Calculated properties

compound; space group; functional; remark; result; observed
NaMoO2; R-3m; r²SCAN; -; "largest atomic moment 0.75 μB; magnetisation 0.00 T; size of the spin polarisation at Fermi level 0.0 %; lead of parallel spins over the best other order -30 meV per magnetic atom"; -
Rb3TiCl2F4; P4/mmm; r²SCAN; -; "largest atomic moment 0.68 μB; magnetisation 0.00 T; lead of parallel spins over the best other order -38 meV per magnetic atom"; -
NaSr2GdTe4; R-3m; r²SCAN; -; "largest atomic moment 7.03 μB; magnetisation 0.00 T; lead of parallel spins over the best other order -2 meV per magnetic atom"; -
CsFe2O4; P-1; r2SCAN+U; the magnetic order is undecided; "largest atomic moment 3.97 μB; magnetisation 0.00 T; lead of parallel spins over the best other order -24 meV per magnetic atom"; -
Cs2MgCrCl6; C2/m; r2SCAN+U+rVV10; -; "largest atomic moment 3.45 μB; magnetisation 0.00 T; lead of parallel spins over the best other order -1 meV per magnetic atom"; -
europium orthosilicate; C2221; r²SCAN; -; "largest atomic moment 6.77 μB; magnetisation 1.61 T; lead of parallel spins over the best other order 8 meV per magnetic atom"; "Eu2SiO4 (P21/c): ordered moment = 6.36 μB (for Eu, saturation magnetization per Eu ion); Eu2SiO4 (orthorhombic, Pnma): saturation moment per atom = 1.71 μB (powder, 0 K)"
LiCrS2; R-3m; GGA-PBE; -; "largest atomic moment 2.63 μB; magnetisation 0.00 T; lead of parallel spins over the best other order -24.1 meV per magnetic atom"; LiCrS2 (P-3m1): ordered moment = 2.26 μB (for Cr, powder neutron diffraction)
BaVO2; P4/mmm; r2SCAN+U; -; "largest atomic moment 1.78 μB; magnetisation 0.00 T; lead of parallel spins over the best other order -233 meV per magnetic atom"; -
PbBiFeSe4; Imm2; r²SCAN; -; "largest atomic moment 3.50 μB; magnetisation 0.00 T; lead of parallel spins over the best other order -366 meV per magnetic atom"; -
LaVS3; Pnma; r2SCAN+rVV10; the magnetic order is undecided; "largest atomic moment 1.67 μB; magnetisation 0.24 T; lead of parallel spins over the best other order 0.0 meV per magnetic atom"; -
Mn2FeCo3Si3; Amm2; r²SCAN; -; "largest atomic moment 3.29 μB; magnetisation 1.24 T; size of the spin polarisation at Fermi level 58 %; lead of parallel spins over the best other order 55 meV per magnetic atom"; -
KFeCoP2; I-4m2; r²SCAN; -; "largest atomic moment 1.36 μB; magnetisation 0.00 T; size of the spin polarisation at Fermi level 0.0 %; lead of parallel spins over the best other order -28 meV per magnetic atom"; -
ThMnSnN; P21/m; r2SCAN+rVV10; -; "largest atomic moment 3.96 μB; magnetisation 0.00 T; size of the spin polarisation at Fermi level 0.0 %; lead of parallel spins over the best other order -32 meV per magnetic atom"; -
BeFeF5; C2/c; r2SCAN+U; -; "largest atomic moment 4.11 μB; magnetisation 0.00 T; lead of parallel spins over the best other order -46 meV per magnetic atom"; -
EuIrGa3; I4mm; r²SCAN; -; "largest atomic moment 6.75 μB; magnetisation 0.00 T; size of the spin polarisation at Fermi level 0.0 %; lead of parallel spins over the best other order -10 meV per magnetic atom"; -
titanium diberyllide; Fd-3m; GGA-PBE; -; "largest atomic moment 0.77 μB; magnetisation 0.39 T; size of the spin polarisation at Fermi level 19 %; lead of parallel spins over the best other order 38 meV per magnetic atom"; -